First-principles data

r2SCAN+rVV10 with HSE06 band edges predicts that arsenic-site tellurium (Te_As) in As₄Si₂Sr₃ (space group C2/c) (8f site at (0.24, 0.43, 0.25), most favorable growth conditions for the defect) has a formation energy in the +1 charge state with the Fermi level at the valence band maximum of 0.06 eV and a formation energy in the 0 charge state with the Fermi level at the valence band maximum of 1.52 eV.
r2SCAN predicts that Mo2FeNi3Si3 (space group Pnma) has a theoretical band gap Eg of 0.00 eV.
HSE06 gives MgO₆V₂ (space group C2/m) an average volume per atom of 13.2 Å³ per atom. In the lab, MgO6V2 (C2/m) shows a volume of 11.28 Å³/atom (diffraction).
MACE-MPA-0 (machine-learned potential) predicts that Ag₇LaO₁₂ (space group Im3̄) has an average volume per atom of 12.7 Å³ per atom.
r2SCAN gives CoGaNb (space group P6₃/mmc) a lightness (L*) of 81, a CIELAB a* (+ red, − green) of -1, a CIELAB b* of 5 and a chroma C* of 5.
r2SCAN+D3(BJ) predicts that InSb₂Se₄ (space group Cm) (chemically ordered, Cm) has an electronic DOS in a window of about ±0.4 eV centered on the Fermi energy of 0.241 states/eV per atom and an energy relative to the C2/m ordering with 40% unlike pairs of -9.464 meV per atom.
r2SCAN+rVV10 gives Cs₃NpSc₃Se₈ (space group R3̄m) an energy separation to the next valence band of the same spin of 0.03 eV.
r2SCAN gives CuHfSe₃Tl (space group Cmcm) a Tl a-axis RMS displacement at 298 K of 0.152 Å, a r.m.s. amplitude of vibration of thallium parallel to the b axis at 298 K of 0.167 Å, an rms displacement of Tl along c at 298 K of 0.209 Å, a Cu a-axis RMS displacement at 298 K of 0.137 Å, a r.m.s. amplitude of vibration of copper parallel to the b axis at 298 K of 0.135 Å and an rms displacement of Cu along c at 298 K of 0.116 Å.